{"compound": "β1-Cu3Al", "space_group": "No. 225", "method": "DFT (r2SCAN)", "minimum plasma energy over polarizations [eV]": 9.29, "solar absorptance αs (flat surface) [%]": 18, "−ε1/ε2 at 633 nm": 10.20, "reflectivity at 633 nm [%]": 95, "visible light transmittance of a film 10 nm thick [%]": 76, "absolute reflectance anisotropy between polarizations at 633 nm [points]": 0}
{"compound": "Sr2CuAuAs2", "space_group": "No. 59", "method": "r²SCAN+rVV10", "calculated density [g/cm3]": 7.00, "formation energy with respect to competing phases [meV atom⁻¹]": 1, "E_coh [eV atom⁻¹]": 3.99}
{"compound": "Ti4C3N", "space_group": "No. 221", "method": "PET-OMAD-S (machine-learned potential)", "vt (polycrystal) [km s⁻¹]": 5.696, "elastic Debye temperature θD [K]": 881.0}
{"compound": "PtTe2", "space_group": "P-3m1", "method": "r²SCAN+D4", "heat of formation [eV atom⁻¹]": -0.43, "lab value": "formation enthalpy -14 kcal/mol (298 K)"}
{"compound": "alpha-quartz silica", "space_group": "No. 152", "method": "DFT (PBEsol)", "min. optical phonon freq. at Γ (imag. as negative) [cm-1]": 121.2}
{"compound": "HfSnO4", "space_group": "No. 65", "system": "at 5 GPa", "method": "PBE0@PBE", "computed band-gap energy [eV]": 5.12}
{"compound": "NiMnTe", "space_group": "F-43m", "method": "DFT (r2SCAN)", "magnetization M [μB per atom]": 1.67}
{"compound": "Nb8C7", "space_group": "Fm-3m", "method": "r²SCAN, from the optical spectrum", "Drude plasma frequency [eV]": 4.77}
{"compound": "LiFeCl3", "space_group": "No. 70", "method": "r²SCAN+rVV10", "largest atom-resolved magnetic moment [Bohr magnetons]": 3.54, "μ_0M_s [T]": 0.00, "energy of the lowest non-ferromagnetic order relative to the ferromagnetic state [meV per magnetic atom]": -134}
{"compound": "Sr2ScAsO6", "space_group": "Fm-3m", "method": "DFT (r2SCAN)", "magnetization M [μB per atom]": 0.00}
{"compound": "KCaBi", "space_group": "No. 129", "method": "DFT (r2SCAN)", "heat of formation [eV atom⁻¹]": -0.88}
{"compound": "3R-silver nickelate", "space_group": "No. 166", "method": "DFT (PBE)", "calculated density [g/cm3]": 7.06, "formation energy with respect to competing phases [meV atom⁻¹]": -22, "E_coh [eV atom⁻¹]": 3.96, "DOS at the Fermi level [per eV per atom]": 0.46}
{"compound": "TaWCo3Cu", "space_group": "No. 160", "system": "+0.5% biaxial strain parallel to (0001)", "method": "DFT-LDA", "volume per atom [Å3/atom]": 11.9}
{"compound": "ordered AlP0.5Sb0.5", "space_group": "No. 156", "method": "DFT (PBEsol)", "min. optical phonon freq. at Γ (imag. as negative) [cm-1]": 63.14, "direction-averaged lattice contribution to the thermal conductivity at 300 K [W/(m·K)]": 24.96, "lattice thermal conductivity perpendicular to the c axis at 300 K [W/(m·K)]": 29.18, "c-axis component of the lattice thermal conductivity tensor at 300 K [W/(m·K)]": 16.52, "directionally averaged lattice thermal conductivity at 300 K without isotope scattering [W/(m·K)]": 25.29}
{"compound": "half-Heusler YNiSb", "system": "+3.6% biaxial (001) strain at constant perpendicular cell length", "method": "HSEsol", "computed minimum direct energy gap [eV]": 1.228}
{"compound": "antifluorite Na2Se", "space_group": "Fm-3m", "method": "r²SCAN+D3(BJ)", "volume per atom [Å3/atom]": 25.3, "lab value": "volume 26.31 Å³/atom (diffraction)"}